First-principles data

Crystal; Symmetry; System; Method; Remark; Total magnetic moment per atom [μ_B/atom]; measured
NiCoSe₆; No. 2; -; r2SCAN; -; 0.00; -
Mn₂CoAl; No. 99; -; LDA; -; 1.61; Mn2CoAl (F-43m): saturation moment per atom 0.4825 μB (polycrystal, spontaneous magnetisation from isotherms at 2 K up to 10 T)
UBi₂ (uranium dibismuthide); No. 129; -; r2SCAN+rVV10; -; 0.00; -
Na₃NpSn₂Te₆; No. 12; -; r2SCAN+rVV10; -; 0.00; -
K₃LaTb₂S₆; No. 12; -; CAM-B3LYP; -; 1.00; -
Ca₂AgF₆; No. 2; -; r2SCAN; -; 0.11; -
MgB4; P6/mmm; -; r2SCAN+rVV10; -; 0.00; -
FeCo3Ru4Ni6; Pm; -; HSE06; doubtful: the cell isn't fully relaxed; 1.43; -
LaCeBr₄; No. 10; -; r2SCAN+rVV10; -; 0.31; -
hexagonal gadolinia; No. 164; -; DD-r2SCANH; -; 2.80; -
Mg2UMoO6; R3; -; r2SCAN+U; -; 0.40; -
CuRuBr₆; No. 12; -; mTASK; -; 0.38; -
FeRuAlP; Pmm2; 1 + 1 superlattice; r2SCAN; -; 0.43; -
CoHfTe2; Cmce; -; r2SCAN+rVV10; -; 0.00; -
ordered Mg₀.₇₅Cd₀.₂₅Te; No. 115; -; r2SCAN+rVV10; -; 0.00; -
Cs₂Hg₃I₈; No. 8; -; r2SCAN+rVV10; -; 0.00; -
Ba₂GaPuS₅; No. 36; -; r2SCAN+rVV10; -; 0.00; -
Sc₅In; No. 65; -; r2SCAN; -; 0.00; -
Sr₃Zn₂Bi₄; No. 12; -; r2SCAN+rVV10; -; 0.00; -
Rh₃IrPt₁₂; No. 123; -; r2SCAN; -; 0.00; -
WMnB; No. 63; -; r2SCAN; -; 0.00; -
CrRuCo₄Al₂; No. 166; -; optB88-vdW; -; 0.95; -
Cu₅MnF₁₂; No. 12; -; r2SCAN+U; -; 0.00; -
DyCuPb; No. 186; -; HSE06; -; 1.68; -